Simulation summary

* orthorhombic ZrNb2C2 (#71): phonons alone in r2SCAN, at 300 K electron MFP at room temperature (r²SCAN, incl. SOC correction if any) 10.3 nm, phonon contribution to the electrical resistivity at room temperature 17.57 μΩ cm
* YAg (Cmcm): r2SCAN+SOC formation energy -0.32 eV atom⁻¹; vs experiment: YAg (Pm-3m): formation enthalpy = -53.6 kJ/mol, or -0.278 eV/atom
* NiAs-type PtSn: SOGGA frequency of the lowest Γ-point optical mode (negative values denote imaginary frequencies) 80.61 1/cm
* tetragonal TiV2Mn3 (#123): r2SCAN with spin–orbit coupling Ti orbital magnetic moment (spin quantization axis along c) -0.011 μB, V orbital magnetic moment (spin quantization axis along c) -0.022 μB, orbital magnetic moment of vanadium with spins along the a axis -0.023 μB
* orthorhombic MgSiAsP (#24), Mg vacancy: r2SCAN with HSE06 band edges (remark: further charges may be stable) (2−/−) thermodynamic transition level above the valence band edge 0.70 eV, (2−/−) thermodynamic transition level below the conduction band edge 1.20 eV
* monoclinic ZnInGeAs3 (#8): r2SCAN with spin–orbit coupling (remark: The undoped crystal's own electrons and holes change the coefficient by 10 μV/K or more up to 10¹⁹ per cm³ at 300 K, up to 10¹⁹ at 600 K and up to 10²⁰ at 900 K, and the second set's often at heavier doping and lower temperature too. Those values, of which some even have their sign reversed, hang on the gap, and on giving electrons and holes the same relaxation time. r2SCAN usually makes a gap too narrow. HSE06 gives these bands a gap of 0.25 eV) Seebeck coefficient at zero doping and 300 K with 1/τ(E) ∝ DOS(E) -75 μV/K, Seebeck coefficient at zero doping and 600 K with 1/τ(E) ∝ DOS(E) -41 μV/K, Seebeck coefficient at zero doping and 900 K with 1/τ(E) ∝ DOS(E) -38 μV/K
* rhombohedral YPdCuZn (#160): r²SCAN unscreened intraband plasma energy 5.93 eV, minimum unscreened ħω_p over polarizations 4.10 eV, lowest-energy plasmon 12.63 eV, quasi-static Q_LSPR (−ε1/ε2) at 633 nm 0.66, opaque-surface solar absorptance α_sol 32 %, daylight transmittance of a 10 nm film 40 %
* TaON (C2/m), Nd on Ta's site, site 4i at 0.1 0 0.21, in the growth that favours it most: r2SCAN with HSE06 band edges formation energy for EF in the middle of the band gap 5.30 eV
* monoclinic Ba6Bi2SbN (#14): r2SCAN shifted to the HSE06 gap with spin–orbit coupling RI at 589 nm (18° from the c axis) 3.56, index of refraction along b at a wavelength of 589 nm 3.77, refractive index for 589 nm light polarised at an angle of 16° to the a-axis 3.75
* Hg14CdTe15 (Pm): r2SCAN+rVV10 mass density 6.92 g/cm3, formation energy with respect to competing phases 50 meV atom⁻¹, atomization energy per atom 1.78 eV atom⁻¹, density of states at the Fermi level 0.01 per eV per atom
* monoclinic LaPd2Sn2 (#12), (010) face, 10.2 Å slab: r²SCAN calculated band gap 0.00 eV
* rhombohedral Co2ScSnO6 (#146), (11-20) face, 2 O termination above O and, on the other side, O termination above 2 O: r2SCAN+U avg. surface energy γs 1.70 J/m², energy of occupied surface states above the valence band maximum 0.63 eV, E_CBM − ESS (lowest unoccupied surface state) 0.26 eV, mean tensile surface stress averaged over in-plane directions 1.7 N/m
* I222 Ag2BaSnS4(010) on Fm-3m Mg2Ge(111): r2SCAN+rVV10 interface separation energy 0.46 J/m², d_min (film–substrate) 2.54 angstrom, interface dipole barrier 0.98 eV
* Sb2S3 (P-1), Al on Sb's site, site 2i at 0.42 0.7 0.66, in the growth that favours it most: r2SCAN+rVV10 with HSE06 band edges (remark: further charges may be stable) formation energy for EF in the middle of the band gap 1.73 eV
* monoclinic MnH2P2O7 (#15): r2SCAN+U bulk modulus 63 GPa
* monoclinic Ca2OsSi2 (#12): r²SCAN mass density 5.23 g/cm3, formation energy with respect to competing phases 31 meV atom⁻¹, atomization energy per atom 4.87 eV atom⁻¹, density of states at the Fermi level 0.47 per eV per atom